DFT results

r²SCAN run on NiAgSb₂ [No. 164] finished: volume = 20.6 Å³ per atom
GGA-PBEsol run on In2B2P3As [P3m1] (remark: doubtful: it relaxed to a cell whose proportions differ from the given one's by over 8%) finished: volume = 16.9 Å³ per atom
r2SCAN+rVV10 run on Rb3AlSe3 [C2/m] finished: volume = 34.5 Å³ per atom
GGA-PBEsol run on RbNaLi2Se2 [P4mm] finished: volume = 23.9 Å³ per atom
revPBE+D3 run on EuZnGeS₄ [No. 70] finished: volume = 21.5 Å³ per atom; vs measured: volume = 23.04 Å³/atom (296 K, diffraction)
r2SCAN-L run on Li₂NbVTe₄ [No. 187] finished: volume = 22.2 Å³ per atom
r²SCAN run on A15 Ta finished: volume = 18.5 Å³ per atom; vs measured: Ta (P-421m): volume = 18.44 Å³/atom (295 K, diffraction)
HSE run on CaAlTiN₃ [No. 63] finished: volume = 12.3 Å³ per atom
vdW-DF3-opt2 run on BaAsSi [P-6m2] finished: volume = 27.6 Å³ per atom
HSEsol run on Y₄Au₃Li [No. 123], biaxially strained by +2.4% in the (001) plane finished: volume = 23.8 Å³ per atom
MACE-MPA-0 (machine-learned potential) run on Al7NSb6 [I-4m2] finished: volume = 26.1 Å³ per atom
GGA-PBEsol run on LiNbO3-type MgTiO₃ [No. 161], +0.75% strain applied along the [11̄00] axis finished: volume = 10.2 Å³ per atom; vs measured: unstrained MgTiO3 (R-3): volume = 10.26 Å³/atom (diffraction)